DFT results

Within r2SCAN meta-GGA, a (105)-oriented surface of Ti3N2 [Immm, orthorhombic] is found to have a WF of 3.11 eV.

CaRbSbI6 [P312, trigonal] (-0.75% equibiaxial strain in (0001)) was studied in HSE06 hybrid DFT, where its cell parameter a equals 7.904 Å, its unit cell dimension c equals 8.257 Å, its crystal density equals 3.749 g cm⁻³, its average nearest-neighbor distance equals 3.118 Å, its smallest first-neighbour distance of rubidium equals 3.731 Å and its d_max from Rb to its first coordination shell equals 3.731 Å.

Within HSE06 hybrid DFT, Ni3PtRu3Ge4 [P3m1, trigonal] is found to have an electronic density of states near the Fermi level (within about 0.4 eV) of 0.498 states/eV per atom.

Within r2SCAN meta-GGA, Au2YO4 [I4_1/a, tetragonal] is found to have a highest magnetic moment on any atom of 0.44 μ_B and a volume magnetization μ0M of 0.00 T.

Within r2SCAN+rVV10, Sr2Cd2Bi3 [C2/m] is found to have a lowest formation energy of an AB + BA antisite defect pair of 1.66 eV.

Within r2SCAN+SOC, AlIrFeTa [F-43m, cubic] is found to have a MAE/V of -3.62 MJ/m³ and a magneto-crystalline anisotropy energy E_MCA of -1.3 meV per magnetic atom.

Ta4VC4 [I4/m] was studied in PBEsol+DMFT, where its largest lasting magnetic moment of any d shell in the paramagnetic regime equals 0.368 μ_B, its largest equal-time local magnetic moment of any d shell equals 1.819 μ_B and its quasiparticle mass renormalization equals 1.205.

VFe4 [P42/m] was studied in r2SCAN meta-GGA, where its Drude plasma frequency equals 3.76 eV, its √⟨v_F²⟩ equals 4.27 ×10⁵ m/s, its bulk resistivity × electron mean free path equals 16.1 ×10⁻¹⁶ Ω m², its ħω_p,min equals 3.70 eV, its largest principal value of ωp equals 3.86 eV and its product of resistivity and electron mean free path along the most favourable axis equals 15.4 ×10⁻¹⁶ Ω m².

PtK2S15 [Cc, monoclinic] was studied in r2SCAN+rVV10, where its atomic volume equals 24.9 Å³ per atom. Experimentally, it has a volume of 27.53 Å³/atom (diffraction).

MgCu2K3Cl9 [P-3m1, trigonal] was studied in r2SCAN meta-GGA, where its me* (DOS) equals 1.3 m_0, its effective DOS Nc (T = 300 K) equals 3.7e+19 cm^-3, its energy distance to the next-lowest conduction band with the same spin orientation equals 0.00 eV, its hole effective mass mh* equals 1.5 m_0, its hole density-of-states effective mass equals 2.2 m_0 and its valence band effective density of states Nv at 300 K equals 8.4e+19 cm^-3.

Within HSE06 hybrid DFT, Ga incorporated on the Sn sublattice in rutile tin dioxide [P4_2/mnm, tetragonal] is found to have a total spin moment for q = +1 of 2 μ_B, a total spin moment for q = 0 of 1 μ_B and a total spin moment for q = -1 of 0 μ_B.

Within r2SCAN+rVV10, C24H40N2Si2 [P-1, triclinic] is found to have a hole mass 5° off [110] of 2.1 m_0 and a [1−10] hole mass of 16 m_0.

The 99Ru Mössbauer parameters of RuYbCa2O6 [P2_1/c, monoclinic] was studied in r2SCAN meta-GGA, where its isomer shift (IS) at the Ru site relative to Ru metal equals 0.07 mm/s, its quadrupolar coupling constant at the Ru nucleus equals -0.10 mm/s, its principal component of the electric field gradient at the ruthenium site equals -1.23 ×10²¹ V/m² and its electric field gradient asymmetry η at the ruthenium nucleus equals 0.57.

rhombohedral BaBiO3 [R-3] was studied in GW (G0W0 from r2SCAN), where its calculated bandgap energy equals 0.80 eV.

RhLi3F6 [R-3, rhombohedral] was studied in r2SCAN meta-GGA, where its me* equals 11.00 m_0.

Sb3ScSe2S2Te2 [Cm, monoclinic] was studied in M05-2X, where its calculated Eg^dir equals 3.028 eV.

A (11-20)-oriented surface of BiCuAuIn [P3m1, trigonal] (8.7-Å-thick slab) was studied in r2SCAN meta-GGA, where its WF equals 4.42 eV.

Within r2SCAN meta-GGA, Al2Ga3Sc3 [Cmcm, orthorhombic] is found to have a principal component of the electric field gradient at the aluminum site of 1.24 ×10²¹ V/m², an electric field gradient asymmetry η at the aluminum nucleus of 0.50, a magnitude of the Al quadrupole coupling constant of 4.39 MHz and a highest-frequency Al NQR line of 1.26 MHz.

Within SevenNet-l3i5 (machine-learned potential), W2Nb [Fd-3m, cubic] is found to have an atomic volume of 17.5 Å³ per atom.

Within r2SCAN meta-GGA, In6GaSn [P-1] is found to have a DOS(EF) (with SOC) of 0.42 per eV per atom.

Within r2SCAN meta-GGA, Al3Au4CuSr2 [P-4m2, tetragonal] is found to have an elastic modulus c11 of 115 GPa, an elastic modulus c12 of 51.3 GPa, an elastic modulus c13 of 76.8 GPa, an elastic modulus c33 of 98.7 GPa, an elastic modulus c44 of 23.8 GPa and an elastic modulus c66 of 14.7 GPa.

Within r2SCAN+rVV10, Sr4GeAs4 [P4_2/nmc, tetragonal] is found to have an elastic modulus c11 of 84.2 GPa, an elastic modulus c12 of 35.0 GPa, an elastic modulus c13 of 25.1 GPa, an elastic modulus c33 of 82.6 GPa, an elastic modulus c44 of 24.4 GPa and an elastic modulus c66 of 40.8 GPa.

C6H6BrClKNO3S [P2_1/c, monoclinic] was studied in r2SCAN+rVV10, where its pressure derivative of the band gap equals -23.9 meV/GPa, its calculated dE_g/d ln V equals 0.37 eV, its calculated V(∂Eg^dir/∂V) equals 0.13 eV and its bulk modulus under hydrostatic loading equals 15.4 GPa.

Within r2SCAN meta-GGA, MoGeSi [P4/nmm] is found to have a compression modulus of 185 GPa.